Measured properties

Task: give the experimental result for LuP3O9 (R-3, hexagonal axes, Z = 24, 100 K, diffraction).
Answer: volume of the conventional unit cell 4577 Å³, or 14.67 Å³ per atom

Task: give the experimental result for K2PdO2 (Immm, Z = 2, X-ray diffraction).
Answer: volume of the conventional unit cell 161.9 Å³, or 16.19 Å³ per atom

Task: give the experimental result for Fe5SiB2 (tetragonal Cr5B3 type, I4/mcm, Z = 4, 300 K, powder XRD).
Answer: volume of the conventional unit cell 318.5 Å³, or 9.95 Å³ per atom

Q: What volume of the conventional unit cell has been measured for Nb2NiO6 (Pbcn, 36 atoms per cell, diffraction)?
A: 399.1 Å³, or 11.09 Å³ per atom.

Q: What volume of the conventional unit cell has been measured for CsCO2N4 (P-1, Z = 2, 153 K, diffraction)?
A: 240.1 Å³, or 15.01 Å³ per atom.

Task: give the experimental result for C12H9BrO (Cc, Z = 4, 150 K, diffraction).
Answer: volume of the conventional unit cell 1025 Å³, or 11.15 Å³ per atom

Q: What volume of the conventional unit cell has been measured for FeCO3 (R-3c, hexagonal axes, 30 atoms per cell, diffraction)?
A: 292.6 Å³, or 9.75 Å³ per atom.

Task: give the experimental result for Ba5P5I3 (C2/m, 52 atoms per cell, diffraction).
Answer: volume of the conventional unit cell 1835 Å³, or 35.28 Å³ per atom

Q: What volume of the conventional unit cell has been measured for EuCo2Ge2 (ThCr2Si2-type tetragonal, I4/mmm, Z = 2, 300 K, powder x-ray diffraction)?
A: 170.9 Å³, or 17.09 Å³ per atom.

Task: give the experimental result for LiNd2IrO6 (P21/c, 20 atoms per cell, diffraction).
Answer: volume of the conventional unit cell 240.1 Å³, or 12.01 Å³ per atom

Task: give the experimental result for Gd4Zn5Ge6 (Cmc21, 60 atoms per cell).
Answer: volume of the conventional unit cell 1223 Å³, or 20.38 Å³ per atom

Task: give the experimental result for TiN (Fm-3m, 8 atoms per cell, diffraction).
Answer: volume of the conventional unit cell 76.44 Å³, or 9.56 Å³ per atom